With DFT (PBEsol), we obtain for B2 ScZn (space group Pm-3m) an average volume per atom of 18.0 Å3/atom. In the lab, it shows a volume of 18.80 Å³/atom (diffraction). With r2SCAN meta-GGA, we obtain for ordered Ga0.2Al0.8N (space group Immm, #71) a formation energy from the elements of -1.24 eV/atom. Calculations on β-SiB3(110) on cubic ZrO2(111) with r²SCAN+rVV10 yield a work per unit area to separate the interface into two free surfaces of 1.81 J/m², a shortest nearest-neighbor distance across the interface of 1.43 angstrom and an interface dipole (ID) of 0.40 eV. With r2SCAN meta-GGA, we obtain for the 119Sn Mössbauer spectrum of Sn5In6 (space group C2/m, #12) a mean IS (vs. CaSnO3 or SnO2) of 2.58 mm/s. With r²SCAN, from the Fermi surface, we obtain for PtSi2 (space group Fm-3m) an average unscreened plasma frequency of 5.13 eV. Calculations on Ca2Cu15Zn2 (space group R-3m) with r2SCAN meta-GGA yield a mean Bader atomic volume of calcium of 13.0 Å³, a mean Bader atomic volume of copper of 13.9 Å³ and a mean Bader atomic volume of zinc of 13.4 Å³. Calculations on KYTe2O6 (space group Pnma, #62) with r2SCAN meta-GGA yield a convex hull distance ΔE_hull of 0.0 meV/atom, a cohesive energy of 4.69 eV/atom, a crystallographic density Dx of 4.52 g/cc and a formation enthalpy with spin-orbit coupling of -2.029 eV/atom. Calculations on CdSb2PbO6 (space group R3, #146) with WC yield an electron effective mass of 0.93 mₑ. With r2SCAN meta-GGA, we obtain for SnMg2SiP4 (space group I-4, #82) a vibrational frequency with the highest IR intensity of 462 cm⁻¹, an integrated IR intensity (strongest peak) of 1145 km/mol, an IR intensity summed over all modes of 3579 km/mol and a highest polar longitudinal optical phonon frequency of 488 cm⁻¹. Calculations on ordered Rb0.5K0.5Te0.5Se0.5 (space group P3m1, #156) with AFQMC yield a cohesive energy of 2.711 eV/atom. With DFT (PBEsol), we obtain for Pb2SbTaO6 (space group R-3, #148) (under 6 GPa) a softest optical mode frequency at q = 0 (negative if unstable) of -69.89 cm⁻¹. With r²SCAN+rVV10, we obtain for La4Sb3S (space group P2/c, #13) a maximum ρλ over the transport axes of 35.6 ×10⁻¹⁶ Ω m². Calculations on Al2FeZr3Hf3 (space group P-62m, #189) with r2SCAN meta-GGA yield an aluminum 3p occupation number per atom of 2.4 and a centroid of the occupied Al 3p PDOS (EF = 0) of -2.23 eV. Calculations on Ga2O3 (space group I4/m) with a fit to the RPA's screening (on r²SCAN's bands) yield an inverse screening length μ of 1.32 Å⁻¹. Calculations on KNdSiS4 (space group P21) (at 300 K) with r²SCAN+rVV10 yield a size of cubic forces relative to harmonic forces in per cent for classical thermal motion of 18, a 4ph percentage of the scattering rate of heat-carrying modes of 8 and a coherences' conductivity κC as a percentage of total lattice thermal conductivity of 12. Calculations on Zn0.5Cd0.5Se/MgSe on InP(001) with HSE06 with spin–orbit coupling yield a barrier height for electrons going from Zn0.5Cd0.5Se to MgSe of 0.932 eV, a barrier height for holes going from Zn0.5Cd0.5Se to MgSe of 0.841 eV, a calculated energy gap of Zn0.5Cd0.5Se of 1.751 eV and a calculated energy gap of MgSe of 3.524 eV.